Calculated properties

compound  space group  case  theory  remark  result  experiment
CaSnS2F  P4/nmm  electrons  r2SCAN + SOC  The undoped crystal's own electrons and holes change the coefficient by 10 μV/K or more up to 10²¹ per cm³ at 300 K, up to 10²¹ at 600 K and up to 10²¹ at 900 K, and the second set's often at heavier doping and lower temperature too. Those values hang on the overlap, and on giving electrons and holes the same relaxation time. r2SCAN can close a real gap  highest power factor over relaxation time (600 K) 1.2 ×10¹⁰ W/(m K² s); highest power factor over relaxation time (900 K) 2.4 ×10¹⁰ W/(m K² s)  -
BaF3  P2_1/m  -  DFT-r2SCAN  -  mean electron effective mass 4.40 m_e  -
indium selenoiodide  C2/m  -  MS2  doubtful: it includes the strain energy of another functional's geometry  formation energy -0.60 eV/atom  -
Cs3OCl  Pnma  -  r2SCAN+rVV10 shifted to the HSE06 gap  -  refractive index at 589 nm (along a) 1.85; refractive index at 589 nm (along b) 1.85; refractive index at 589 nm (along c) 1.88  -
Ba3TiS5  I4/mcm  holes  HSE06 + SOC  -  highest power factor over relaxation time (300 K) 8.5 ×10¹⁰ W/(m K² s); highest power factor over relaxation time (600 K) 22 ×10¹⁰ W/(m K² s); highest power factor over relaxation time (900 K) 31 ×10¹⁰ W/(m K² s)  -
amorphous Zr0.75Ba0.14Al0.11O1.81  -  -  DFT-r2SCAN  a learned potential made the glass  static dielectric constant 22.1  -
ScPt5Al2  I4/mmm  -  DFT-r2SCAN  -  colour CIELAB (L*) 78; colour CIELAB (a*) -2; colour CIELAB (b*) -4; colour CIELAB (C*) 4  -
RbAgS  P6_3/mmc  -  DFT-PBEsol  doubtful: the gap is so narrow that the bands may be inverted  hole mass (harmonic mean over directions) 0.130 m_e  -
Zr3GeTe3  I4132  -  r2SCAN+rVV10  -  nearest neighbours (Zr–Ge) 2.69 Å; nearest neighbours (Zr–Te) 2.92 Å  -
CaCuTeF  P4/nmm  electrons in the conduction band  r2SCAN + SOC  -  Seebeck coefficient at 600 K (doping 1e+18 per cm³) -773 μV/K; Seebeck coefficient at 600 K (doping 1e+19 per cm³) -575 μV/K; Seebeck coefficient at 600 K (doping 1e+20 per cm³) -378 μV/K; Seebeck coefficient at 600 K (doping 1e+21 per cm³) -191 μV/K  -
Mo3S4  R-3  at 3 GPa  DFT-r2SCAN  -  volume 18.6 Å³/atom  Mo3S4 (R-3) at ambient pressure: volume 18.99 Å³/atom (diffraction)
double perovskite Ba2YSbO6  Fm-3m  -  DFT-r2SCAN  -  bulk modulus 144 GPa  -